Computed values

YMg (P4/nmm) was studied in r2SCAN, where its mean Bader basin volume (Y) equals 26.7 Å³ and its mean Bader basin volume (Mg) equals 28.1 Å³.
Within r²SCAN+rVV10 shifted to the HSE06 gap, Li(NH3)2Cl (C2/c) is found to have a refractive index at long wavelengths of 1.53, an electronic permittivity of 2.33, a refractive index at 589 nm of 1.54, a birefringence at long wavelengths of 0.017, a birefringence at 589 nm of 0.016 and a Abbe number of 48.
ZnPt2PdSc2 (No. 72) was studied in r2SCAN, where its width of hyperbolic range equals 0.00 eV and its mean interband ε2 from 800 to 2500 nm equals 47.
Within PBEsol, Nd2CdHg (P4/mmm) (1 + 1 superlattice) is found to have a net magnetic moment of 1.89 μB per atom.
A gallium substitutional on platinum (Ga_Pt) in PtLi2H6 (No. 225) (1 in 8) was studied in r²SCAN+D3(BJ), where its net spin moment of the cell equals 1 μB and its largest spin moment on one atom equals 0.115 μB.
Pu2Li2KO7 (No. 12) was studied in r²SCAN shifted to the HSE06 gap, where its calculated onset above band gap equals 0.35 eV, its onset of direct absorption at 10 per μm equals 2.29 eV, its direct absorption at 589 nm equals 0.00 per μm and its efficiency of an ideal solar cell 0.5 μm thick by direct absorption equals 14.0 %.
Within r²SCAN+rVV10, C24H20BRb (No. 121) is found to have a mean phonon frequency (Rb) of 85 cm-1, a mean phonon frequency (B) of 830 cm-1, a mean phonon frequency (C) of 831 cm-1 and a mean phonon frequency (H) of 1650 cm-1.
Ca2BiO2(AsO4) (Cmc21) was studied in r2SCAN, where its highest mode slope equals 4.3 cm-1/GPa, its highest mode Gruneisen parameter equals 0.34 and its bulk modulus equals 66 GPa.
Within r2SCAN, RuMgGe2 (No. 63) is found to have a mean interband ε2 from 800 to 2500 nm of 28.
Within r2SCAN, Mg4Ag2ZnGa2 (P-1) is found to have a resistivity times mean free path along worst axis of 19.5 ×10⁻¹⁶ Ω m².
L21 MnCo2Si was studied in PBEsol, where its volume equals 10.7 Å³ per atom. When MnCo2Si (Fm-3m) is measured, the volume is 11.09 Å³/atom (diffraction).
Ga4AuS7 (No. 31) was studied in r²SCAN+rVV10, where its sizes of spin moments (with spin-orbit coupling, Au) equals 0.16 μB.
Within r2SCAN, Zn3Au4La2Ge (No. 115) is found to have a width of hyperbolic range of 0.00 eV and a mean interband ε2 from 800 to 2500 nm of 48.
Within r²SCAN+U, MnCaO3 (No. 74) is found to have an energy above hull of 22 meV/atom and a density of 4.61 g/cm³.
Within r²SCAN+rVV10, VSe (P63/mmc) is found to have a bulk modulus of 87 GPa.
amorphous Ge46Se40S14 was studied in r²SCAN with HSE06's shift (remark: a learned potential made the glass), where its refractive index at 1550 nm equals 3.278.
MoCaF5 (No. 14) was studied in r²SCAN+U shifted to the HSE06 gap, where its refractive index at long wavelengths equals 1.52, its electronic permittivity equals 2.32, its refractive index at 589 nm equals 1.54, its birefringence at long wavelengths equals 0.020, its birefringence at 589 nm equals 0.019 and its Abbe number equals 56.
Within r2SCAN, Zn2Pt8Sb (No. 12) is found to have a nearest neighbours (Pt–Zn) of 2.56 Å, a nearest neighbours (Pt–Sb) of 2.66 Å and a nearest neighbours (Pt–Pt) of 2.72 Å.
zircon-type YAsO4 (No. 141) was studied in r2SCAN, where its bulk modulus equals 140 GPa. When it is measured, the bulk modulus is 142 GPa (zircon, powder, 300 K, high-pressure XRD).
Within r2SCAN, Ag2CaBa2 (No. 127) is found to have a mean Bader basin volume (Ba) of 33.6 Å³, a mean Bader basin volume (Ca) of 31.6 Å³ and a mean Bader basin volume (Ag) of 42.5 Å³.
YAs3O9 (No. 9) was studied in r2SCAN, where its mean Bader basin volume (Y) equals 12.9 Å³, its mean Bader basin volume (As) equals 8.1 Å³ and its mean Bader basin volume (O) equals 18.3 Å³.
Nb3SiC (No. 63) was studied in r2SCAN, where its elastic constant (C44) equals 118 GPa, its elastic constant (C55) equals 147 GPa and its elastic constant (C66) equals 166 GPa.
Within r2SCAN, Ru2MoV3 (No. 65) is found to have a volume of 13.6 Å³ per atom.
La2Pd3CuSi4 (P-4m2) was studied in r2SCAN, where its unscreened plasma energy of free electrons equals 4.82 eV, its least unscreened plasma energy over polarisations equals 3.68 eV, its lowest plasmon equals 15.05 eV, its plasmonic quality −ε1/ε2 at 633 nm equals 0.09, its sunlight absorbed by an opaque piece equals 42 % and its daylight through a 10 nm film equals 36 %.